Simulation summary

formula; space group; case; functional; remark; result; lab value
trigonal NaNpPd2P2; No. 164; -; r2SCAN; -; "electron occupation of the 6d subshell per neptunium atom 2.3; electron occupation of the 5f subshell per neptunium atom 4.1; occupied Np 5f band center relative to the Fermi level -0.59 eV; electron occupation of the 4d subshell per palladium atom 9.3; occupied Pd 4d band center relative to the Fermi level -3.30 eV; electron occupation of the 3p subshell per phosphorus atom 3.8"; -
triclinic Co2FeV3(PO4)6; No. 1; -; r²SCAN+U; -; "n-type DOS effective mass 11 mₑ; N_C (300 K) 9e+20 cm^-3; separation between the lowest conduction band and the next one of the same spin 0.01 eV; energy of the opposite-spin conduction band minimum above the CBM 0.93 eV; effective mass of a hole (m*_h) 13 mₑ; valence band DOS mass 7.1 mₑ"; -
triclinic Bi2ZnCrO6; No. 1; -; r²SCAN+U shifted to the HSE06 gap; -; "calculated blueshift of the absorption onset from the bandgap 0.31 eV; direct absorption edge (α = 10 μm⁻¹) 3.14 eV; direct-transition absorption coefficient α(589 nm) 0.00 per μm; ideal solar conversion efficiency of a 0.5 micron thick PV cell without phonon-assisted absorption 14.9 %"; -
tetragonal Ta2MnCoIr2Zn2; No. 115; -; r²SCAN with spin–orbit coupling; -; "magnetocrystalline anisotropy coefficient -3.64 MJ/m³; MAE -1.3 meV per magnetic atom; spin-only saturation magnetization μ₀M_s 0.18 T"; -
orthorhombic MgPd2Sb2; No. 59; -; r2SCAN; -; "plasma frequency ω_p 4.26 eV; Fermi-surface rms average of v_F 5.23 ×10⁵ m/s; ρ·λ 16.3 ×10⁻¹⁶ Ω m²; ħω_p,min 3.66 eV; highest plasma frequency ω_p in any direction 4.57 eV; ρλ along the most favorable axis 14.4 ×10⁻¹⁶ Ω m²"; -
Y2Fe3B6; Cmmm; -; r²SCAN with spin–orbit coupling; -; orbital moment of Y for c-axis magnetisation -0.002 μ_B; -
Ti3S7; P-3; -; r²SCAN+rVV10; -; net magnetic moment μ 0.00 Bohr magnetons per atom; -
Na2PtO2; P-3m1; on the lattice of Na2NiO2; LDA; -; D(E) averaged from about 0.2 eV below to about 0.2 eV above E_F 0.795 states/eV per atom; -
monoclinic Ca2VWO6; No. 14; -; r²SCAN+U; -; "elastic stiffness C44 91.1 GPa; elastic stiffness C55 76.9 GPa; elastic stiffness C66 102 GPa; elastic stiffness C15 -0.7 GPa; elastic stiffness C25 -7.1 GPa; elastic stiffness C35 12.1 GPa"; -
EuAcS2; P4/mmm; -; r²SCAN+rVV10; -; "Re ε_r at 633 nm wavelength -1.6; absorptive part ε_2 of the complex permittivity for 633 nm light 1.6"; -
trigonal TlNiAtO6; No. 149; -; HSE06; -; calculated band gap 0.00 eV; -
cubic Ca4Po3Te; No. 221; -; PBEsol; -; atomic volume 33.0 A^3/atom; -
Sr2NiRhO6; Fm-3m; -; HSE06; -; calculated band gap 1.14 eV; -
tetragonal AgAlGeO4; No. 82; -; HSE06; -; calculated band gap 3.46 eV; -
orthorhombic calcium metavanadate (CaV2O6); No. 21; -; r2SCAN; -; B_0 52 GPa; CaV2O6 (C2/m): bulk modulus = 49.1 GPa (powder, high-pressure synchrotron X-ray diffraction)
monoclinic ZnMnCl4; No. 10; -; r²SCAN+U+rVV10; -; net magnetic moment μ 0.00 Bohr magnetons per atom; -
FeCo2InC; P4/mmm; -; r2SCAN; -; atomic volume 11.4 A^3/atom; -
rhombohedral ordered Hg0.5Zn0.5Te; No. 160; T = 300 K; r²SCAN+rVV10; -; "κ_L 1.5 W/mK; lattice thermal conductivity without isotope scattering 1.5 W/mK; phonon thermal conductivity κ_ph in grains of size 100 nm 1.1 W/mK; phononic thermal diffusivity 1.1 mm²/s; ρc_v 1.29 MJ/(m³ K); heat-capacity-weighted anharmonic phonon linewidth as a percentage of frequency 5.2"; -
monoclinic Na2Ti(BO3)2; No. 12; -; r²SCAN with spin–orbit coupling; -; "VB spin splitting 0.00 meV; valence-band spin-splitting constant 0.00 eV Å; conduction band spin-splitting energy 0.00 meV; spin-splitting coefficient α_CB 0.00 eV Å"; -
MoSi2-type OsAl2; -; -; PBEsol; -; "lowest zone-centre optic mode frequency (negative when imaginary) 252.8 1/cm; lattice thermal conductivity at 300 K, averaged over x, y and z 21.12 W/mK; κ_lat ⊥ c at 300 K 21.11 W/mK; phonon thermal conductivity along the c-axis at 300 K 21.14 W/mK; isotopically pure lattice thermal conductivity κ_pure at 300 K, averaged over x, y and z 21.46 W/mK"; -
NbSeCl3; P2/c; holes; HSE06 with spin–orbit coupling; -; "Seebeck coefficient S at T = 900 K and doping concentration 1e+18 cm⁻³ 712 μV/K; Seebeck coefficient S at T = 900 K and doping concentration 1e+19 cm⁻³ 513 μV/K; Seebeck coefficient S at T = 900 K and doping concentration 1e+20 cm⁻³ 316 μV/K; Seebeck coefficient S at T = 900 K and doping concentration 1e+21 cm⁻³ 123 μV/K"; -
K2UO2Se2; C2/m; -; r²SCAN shifted to the HSE06 gap; -; "n (λ = 589 nm, E at 21° to a) 2.00; refractive index at 10° from [001] at a wavelength of 589 nm 2.53; n_b(589 nm) 2.96"; -
Ga2Al2AsSb3; P3m1; -1% biaxial strain in the (11-20) plane; r2SCAN; -; ε_zz (z normal to the (11-20) plane) 0.632 %; -
monoclinic Ba2Pd6CuSb; No. 12; 121Sb Mössbauer parameters; r2SCAN; -; "Sb isomer shift relative to InSb 1.87 mm/s; Sb quadrupole coupling constant 5.59 mm/s; electric field gradient V_zz at Sb -12.8 ×10²¹ V/m²; η of the EFG at Sb 0.14"; -
hexagonal La2Ir12P7; No. 174; -; r2SCAN; -; "CIELAB lightness 75; CIELAB a* -1; CIE b* 1; chroma in the CIE L*a*b* colour space 1"; -
orthorhombic ordered LaMg0.5Zn2.5; No. 63; -; r2SCAN; -; formation energy per atom -0.28 eV per atom; -
cubic perovskite caesium manganese fluoride; -; -; r²SCAN+U; -; B_0 68 GPa; -
Hf2AlSi2; Immm; -; HSE03; -; lowest zone-centre optic mode frequency (negative when imaginary) 95.33 1/cm; -
tetragonal YPt2Sn2; No. 139; -; PET-OMat-S (machine-learned potential); -; atomic volume 22.6 A^3/atom; -
P4mm BaTiO3(100) on Fd-3m Si(100); -; -; r²SCAN+rVV10 with dielectric-dependent hybrid r²SCAN band edges; this method missed its lab check; "valence band lineup (BaTiO3 measured from Si) -2.26 eV; conduction band lineup (BaTiO3 measured from Si) 0.27 eV"; -
hexagonal Nb2InB; No. 194; -; r2SCAN; -; B_0 153 GPa; -
Y5Zn; P4/mmm; -; LDA; -; atomic volume 26.6 A^3/atom; -